DFT results

Q: What does r²SCAN+U shifted to the HSE06 gap give for TbCr3(BO3)4 (R32, no. 155)?
A: The refractive index at long wavelengths is 1.88, the electronic permittivity is 3.55, the refractive index at 589 nm is 1.91, the birefringence at long wavelengths is 0.074, the birefringence at 589 nm is 0.079 and the Abbe number is 42.

Q: What does MACE-MPA-0 (machine-learned potential) give for FeTe (P63/mmc)?
A: The volume is 18 Å³/atom.
In the lab, it shows a volume of 17.67 Å³/atom (diffraction).

Task: estimate the r²SCAN+U result for NaCeP2O7 (Pnma, no. 62).
Answer: energy above hull 1 meV/atom and density 3.87 g/cm³

Task: estimate the r²SCAN+rVV10 result for NiGeS3 (Amm2, no. 38).
Answer: energy of formation -0.3 eV/atom